First-principles data

Within HSE06+D3, SiAs2Te4 in #166 is found to have a crystal density of 6.48 g/cm^3 and a decomposition energy ΔEd (compound minus competing phases) of 86 meV atom⁻¹.
Ti3Mo2 in R-3m was studied in r²SCAN, where its volume equals 16.1 A^3/atom.
Within LDA (VWN), L12 Fe3Ga is found to have a magnetization M of 1.71 μB/atom.
Cu2ZnF8 in P4/mcc was studied in r²SCAN, where its E above hull equals 125 meV atom⁻¹, its energy of cohesion equals 3.27 eV/atom and its crystal density equals 4.42 g/cm^3.
The (100) surface of Ni2Pt in C2/m (ending in half a plane of Ni over NiPt) was studied in r²SCAN, where its Ni magnetic moment (topmost sites, within atomic spheres) equals 1.01 Bohr magnetons and its Pt magnetic moment (topmost sites, within atomic spheres) equals 0.36 Bohr magnetons.
SrGaN in #129 was studied in LDA, where its wavenumber of the lowest-lying optical phonon at the Brillouin zone centre (negative if imaginary) equals 71.07 cm^-1.
Within r²SCAN, La6RhIrPt2 in #146 is found to have an average interband contribution to Im(ε) in the 800–2500 nm range of 35.
Within r²SCAN, In3P2O8 in #220 is found to have a lattice parameter along the a axis of 11.17 Å. In the lab, it shows a = 11.152 Å (293 K, diffraction).
Within r²SCAN, Mn2As3 in #12 is found to have an incompressibility of 63 GPa.
Within r²SCAN with HSE06 band edges, a missing Fe atom (VFe) in FeSi4P4 in #1 (growth conditions most conducive to defect formation) is found to have a defect formation energy at mid-gap of 2.85 eV.
Within harmonic phonons in HSE06 (as a correction to r²SCAN's), huntite-type NdGa3(BO3)4 is found to have a HSE06 rms displacement of O along one axis at 298 K of 0.083 Å and a phonon band centre ωav of O at the HSE06 level of 528 cm^-1.
Within r²SCAN+U, Ba4Fe3O10 in I4/mmm is found to have an elastic stiffness C11 of 207 GPa, an elastic stiffness C12 of 90.4 GPa, an elastic stiffness C13 of 76.9 GPa, an elastic stiffness C33 of 192 GPa, an elastic stiffness C44 of 56.9 GPa and an elastic stiffness C66 of 99.7 GPa.